Computed values

- YAl₂Si₂ (P3̄m1, trigonal): r²SCAN cell volume per atom 20.0 Å3/atom; vs measured: volume = 20.06 Å³/atom (diffraction)
- Hf₂Bi (C2/m, monoclinic), spin-paired calculation: r2SCAN+rVV10 cell volume per atom 23.4 Å3/atom
- Lu (P63/mmc): PBEsol ρ(300 K) 38.3 μΩ cm; vs measured: resistivity = 58.2 μΩ cm (hcp, 298 K)
- VCo₅PdPt (Amm2, orthorhombic): r²SCAN net magnetization 0.91 μB/atom
- B2 TiRu (Pm-3m), (110) surface: r2SCAN+rVV10 E_surf 3.12 J/m2
- delafossite ScCuO2 (R-3m), at 2.5 GPa: PBEsol change in cell volume -1.699 %
- MgCd₂Tl (I4/mmm, tetragonal): r²SCAN mass density 8.15 g/cm3, E_coh per atom 1.47 eV per atom, density of states at the Fermi level 0.34 per eV per atom
- LiSn₂Se₃ (Immm, orthorhombic): anisotropic Eliashberg theory in r2SCAN Tc within anisotropic Migdal-Eliashberg theory at the r2SCAN level 11.1 K
- PCl₅ (I4/m, tetragonal): r2SCAN+D4 formation energy per atom -0.80 eV per atom; vs measured: PCl5 (P4/n): formation enthalpy = -443 kJ/mol (298 K)
- cubic CuSe₂: PBE density of electronic states g(E) within roughly 0.4 eV on either side of the Fermi level 0.561 states/eV per atom
- NaTlO₂ (R3̄m, rhombohedral): r²SCAN formation energy per atom -1.21 eV per atom
- CsBaVS4 (P21/m): PBE calculated smallest valence-to-conduction band separation at the same k-point 1.67 eV